Computed values

GdCu2O4 in I41/a, tetragonal; DFT (r2SCAN); maximum sphere-projected spin moment 6.89 Bohr magnetons; average spin splitting within 1 eV below the valence band maximum 0.030 eV; avg. spin splitting (CBM to CBM + 1 eV) 0.066 eV
MnSnGeCl6 in P-31c, trigonal; r²SCAN+U+rVV10; maximum sphere-projected spin moment 4.49 Bohr magnetons
Cr6Rh5Pt in Immm, orthorhombic; DFT (r2SCAN); maximum sphere-projected spin moment 2.94 Bohr magnetons
FeAl5 in Pmma; DFT (r2SCAN); maximum sphere-projected spin moment 1.01 Bohr magnetons
V9Se8 in P1, triclinic; DFT (r2SCAN); maximum sphere-projected spin moment 1.94 Bohr magnetons
ScZrCo in Cm, monoclinic; DFT (r2SCAN); maximum sphere-projected spin moment 0.98 Bohr magnetons
V4GaAl in Cmmm, orthorhombic; DFT (r2SCAN); maximum sphere-projected spin moment 0.94 Bohr magnetons
Rb2USi3O9 in P63/m, hexagonal; r²SCAN+U; maximum sphere-projected spin moment 1.69 Bohr magnetons; average spin splitting within 1 eV below the valence band maximum 0.000 eV; avg. spin splitting (CBM to CBM + 1 eV) 0.00 eV; relative energy of the lowest-lying non-altermagnetic spin structure (lowest altermagnet taken as zero) 0.0 meV per magnetic atom
Rb2MnV2O7 in P42/mnm, tetragonal; r²SCAN+U; maximum sphere-projected spin moment 4.03 Bohr magnetons; relative energy of the lowest-lying non-altermagnetic spin structure (lowest altermagnet taken as zero) -0.1 meV per magnetic atom
Ag2Cr3TaS8 in Pmna, orthorhombic; DFT (r2SCAN); maximum sphere-projected spin moment 2.79 Bohr magnetons; relative energy of the lowest-lying non-altermagnetic spin structure (lowest altermagnet taken as zero) -19 meV per magnetic atom
Co(SO4)F in P-1, triclinic; r²SCAN+U; maximum sphere-projected spin moment 3.07 Bohr magnetons; relative energy of the lowest-lying non-altermagnetic spin structure (lowest altermagnet taken as zero) -9.2 meV per magnetic atom
VTeF2 in P2/c, monoclinic; r²SCAN+U+rVV10; maximum sphere-projected spin moment 2.24 Bohr magnetons
Ni3OF5 in Amm2, orthorhombic; r²SCAN+U; maximum sphere-projected spin moment 1.81 Bohr magnetons
Ti2Cr4C3As3 in C2/c, monoclinic; DFT (r2SCAN); maximum sphere-projected spin moment 1.91 Bohr magnetons; relative energy of the lowest-lying non-altermagnetic spin structure (lowest altermagnet taken as zero) -132 meV per magnetic atom
AgCuCr2O4 in P-6m2, hexagonal; r²SCAN+U; maximum sphere-projected spin moment 2.44 Bohr magnetons; relative energy of the lowest-lying non-altermagnetic spin structure (lowest altermagnet taken as zero) -2.1 meV per magnetic atom
CaAc2VO6 in P21/c, monoclinic; r²SCAN+U; maximum sphere-projected spin moment 0.78 Bohr magnetons; relative energy of the lowest-lying non-altermagnetic spin structure (lowest altermagnet taken as zero) -1.9 meV per magnetic atom
MnBr2·2H2O in C2/m, monoclinic; r²SCAN+U+rVV10; maximum sphere-projected spin moment 4.20 Bohr magnetons
CuCoV4O12 in P1; r²SCAN+U; maximum sphere-projected spin moment 2.56 Bohr magnetons
La4AmN5 in I4, tetragonal; DFT (r2SCAN); maximum sphere-projected spin moment 5.28 Bohr magnetons
AgRuF7 in P21/c; r²SCAN+rVV10; maximum sphere-projected spin moment 1.54 Bohr magnetons; relative energy of the lowest-lying non-altermagnetic spin structure (lowest altermagnet taken as zero) -2.3 meV per magnetic atom
Hf5Fe4Ir in P4/mmm, tetragonal; DFT (r2SCAN); maximum sphere-projected spin moment 1.23 Bohr magnetons
MnCu5In2 in P4/mmm; DFT (r2SCAN); maximum sphere-projected spin moment 3.96 Bohr magnetons
MnAl3 in P42/mnm, tetragonal; DFT (r2SCAN); maximum sphere-projected spin moment 1.95 Bohr magnetons; average spin splitting within 1 eV below the valence band maximum 0.088 eV; avg. spin splitting (CBM to CBM + 1 eV) 0.072 eV; maximum spin polarisation of the current 7 %; relative energy of the lowest-lying non-altermagnetic spin structure (lowest altermagnet taken as zero) 33 meV per magnetic atom
β-cobaltous sulfate; r²SCAN+U; maximum sphere-projected spin moment 2.61 Bohr magnetons; average spin splitting within 1 eV below the valence band maximum 0.015 eV; avg. spin splitting (CBM to CBM + 1 eV) 0.002 eV; relative energy of the lowest-lying non-altermagnetic spin structure (lowest altermagnet taken as zero) 1.2 meV per magnetic atom [measured: ordered moment 3.22 μB (for Co, 4.2 K, neutron diffraction)]